Computed values

With PBEsol, we obtain for pyrite-type PtBi2 [Pa-3] a Poisson's ratio (Hill average) of 0.357, a longitudinal speed of sound in a polycrystal of 3.189 km/s, a transverse speed of sound in a polycrystal of 1.505 km/s and an elastic Debye temperature of 171.8 K. In the lab, it shows a Debye temperature of 199 K (cubic beta phase, single crystal, calorimetric, relaxation calorimetry). With PBEsol, we obtain for HfZn7 [Fm-3m] a Poisson's ratio (Hill average) of 0.361, a longitudinal speed of sound in a polycrystal of 3.900 km/s, a transverse speed of sound in a polycrystal of 1.817 km/s and an elastic Debye temperature of 245.0 K.